Within LDA, a nanosheet of VSeTe (cell parameters taken from MoSeTe) is found to have a calculated band gap Eg of 0.00 eV.
NaCl-type CsF was studied in HSE06@PBE, where its calculated band gap Eg equals 7.49 eV. In experiments on CsF (Fm-3m), the band gap is 9.9 eV (rocksalt).
GaAlN2 in R3m (+1% uniaxial strain along [1-100]) was studied in PBEsol, where its calculated band gap Eg equals 2.57 eV.
Within LDA, GaBAs2 in #115 ((001) biaxial strain, ε∥ = +2%, ε⊥ = 0) is found to have a calculated band gap Eg of 0.44 eV.
Within PBEsol, GaBNP in #156 (+3.6% (0001) biaxial strain) is found to have a calculated band gap Eg of 0.24 eV.
Al2Ir in #123 was studied in WC, where its calculated band gap Eg equals 0.00 eV.
epsilon-FeSi in P213 (at 16 GPa) was studied in MS2, where its calculated band gap Eg equals 0.61 eV. In experiments on FeSi (B20, P213) at ambient pressure, the band gap is 0.05 eV (at low temperature, approximate).
Within r2SCAN, Cd3MgNaP3 in #8 is found to have a calculated band gap Eg of 0.71 eV.
Y3Si6N11 in P4bm was studied in HSE06@PBE, where its calculated band gap Eg equals 4.46 eV.
Sr2MnNbO6 in I4/m was studied in r2SCAN+U, where its calculated band gap Eg equals 0.82 eV.
ZnBa in #221 was studied in r2SCAN+SOC, where its calculated band gap Eg equals 0.00 eV.
Within HSE06, PbScRb in #129 is found to have a calculated band gap Eg of 1.14 eV.
LuOAt in #12 was studied in HSE06, where its calculated band gap Eg equals 3.25 eV.
Os2CaSi2 in #139 was studied in r2SCAN, where its calculated band gap Eg equals 0.00 eV.
Within PBEsol0, cubic GaP is found to have a calculated band gap Eg of 2.87 eV. Measurements on it find a band gap of 2.34 eV (zinc blende, 10 K).
Within r2SCAN+rVV10, cubic Rb2GeF6 in Fm-3m is found to have a calculated band gap Eg of 7.35 eV.